Computed values

r2SCAN run on intermetallic Sc3Ni8Ir (No. 160) finished: site-projected magnetic moment of Ir = 0.46 Bohr magnetons
HSE06 run on magnesium silver aluminum selenide (MgAgAlSe3) (No. 8), ordered Cm structure with 71% unlike-atom pairs finished: atomic volume = 25.3 Å^3/atom
HSE06 run on LaZnFeSnO6 (No. 7) finished: high-frequency dielectric constant = 4.48, refraction index = 2.12, double refraction = 0.046, sub-bandgap reflectance = 0.129, α_el = 15.8 Å³ per formula unit
HSE06 run on W3Mo3RuIr (R3), neutral W vacancy, 32-atom cell, from the pure elements (remark: doubtful: it includes the strain energy of another functional's geometry) finished: defect formation enthalpy ΔH_f = 2.63 eV
r2SCAN run on intermetallic Sc2ZrCo2 (No. 15) finished: largest spin magnetic moment in an atom-centered sphere = 0.56 Bohr magnetons, average spin splitting in the highest 1 eV of occupied states = 0.066 eV, mean spin splitting ⟨ΔE_s⟩ of the empty bands (lowest 1 eV) = 0.054 eV, maximal spin polarization P of the charge current = 11 %, energy difference E_non-AM − E_AM between the most stable non-altermagnetic and altermagnetic orders = 0.7 meV per magnetic atom
LDA run on C2N2Se (No. 64), at a pressure of 2 GPa finished: atomic volume = 16.5 Å^3/atom; vs measured: C2N2Se (Pbca) at ambient pressure: volume 20.38 Å³/atom (diffraction)
HSE06 run on YTa3O9 (P21/m) finished: E_f = -3.15 eV atom⁻¹
r2SCAN run on Pd8SiP2 (No. 12) finished: plasma frequency ω_p = 4.24 eV, rms band velocity at the Fermi level = 5.33 ×10⁵ m/s, interconnect figure of merit ρλ = 15.5 ×10⁻¹⁶ Ω m², min. plasma freq. = 3.39 eV, max. plasma freq. = 4.69 eV, best-axis ρλ = 13.6 ×10⁻¹⁶ Ω m²